In experiments on Cu2NiSn (alloy, Fm-3m), the formation enthalpy is -56.39 kJ/mol (298 K, tin solution drop calorimetry). r2SCAN+rVV10 predicts that Cu₂NiSn (F4̄3m, No. 216) has an enthalpy of formation of -0.03 eV atom⁻¹.

In the lab, MnS (P63mc) shows a Curie-Weiss temperature of -938 K (γ). r2SCAN+rVV10 fit to orders predicts that gamma-manganese sulfide has a θ_CW (fit to energies of magnetic configurations) of -1285 K.